First-principles data

Q: What does GW (G0W0@r2SCAN) give for Ga2AlSb3 in C2221?
A: The theoretical direct gap Eg,dir is 1.311 eV.

Q: What does DD-RSH-CAM give for strontium hexafluorozirconate in Fm-3m?
A: The theoretical direct gap Eg,dir is 14.08 eV.

Task: estimate the HSE06 result for Be2Al2Si2P5N in P1 (under uniaxial strain of -1.2% in the [100] direction).
Answer: theoretical direct gap Eg,dir 1.743 eV

Task: estimate the HISS result for rubidium potassium indium chloride (RbK2InCl4) in P2/m (+0.75% biaxial strain parallel to (001)).
Answer: theoretical direct gap Eg,dir 4.703 eV

Task: estimate the GW (G0W0@PBEsol) result for ordered VCoSi0.25Ge0.75 in P-43m (P = 8 GPa).
Answer: theoretical direct gap Eg,dir 1.386 eV

Task: estimate the DD-r2SCANH result for ordered Mg0.8Zn0.2O in I4/mmm (P = 6 GPa).
Answer: theoretical direct gap Eg,dir 7.420 eV

Task: estimate the DSH result for CaO2 in Immm (-0.75% biaxial strain in the (100) plane).
Answer: theoretical direct gap Eg,dir 6.953 eV

Q: What does PBEsol give for BeCd3Te3S in R3m?
A: The theoretical direct gap Eg,dir is 1.058 eV.

Q: What does HSE06 give for barium titanium platinum oxide (Ba2TiPtO6) in Fm-3m (at the lattice parameters of Ba2ZrPtO6)?
A: The theoretical direct gap Eg,dir is 2.204 eV.

Task: estimate the HSE06+D3(BJ) result for Sc2In2Se5S in Cm.
Answer: theoretical direct gap Eg,dir 1.679 eV and hole effective mass (harmonic mean over directions) 0.415 m_0

Task: estimate the PBEsol result for rubidium zirconium bromide (Rb2ZrBr6) in Fm-3m (at the lattice parameters of Rb2ZrCl6).
Answer: theoretical direct gap Eg,dir 2.397 eV

Task: estimate the RS-DDH result for BeZn5S5Se in P3m1.
Answer: theoretical direct gap Eg,dir 3.111 eV

Q: What does LAK give for Al4CO4 in Cmc21?
A: The theoretical direct gap Eg,dir is 4.590 eV.

Task: estimate the HSE06 result for YAl2CNO in R-3m.
Answer: theoretical direct gap Eg,dir 1.954 eV

Q: What does DD-r2SCANH give for magnesium indium oxide (Mg3In2O6) in R3m?
A: The theoretical direct gap Eg,dir is 4.464 eV.

Task: estimate the GW (G0W0@HSE06) result for MgGeN2 in Cm.
Answer: theoretical direct gap Eg,dir 3.468 eV
Experimentally, MgGeN2 (Pna21) has a band gap of 4.28 eV (film, optical transmittance).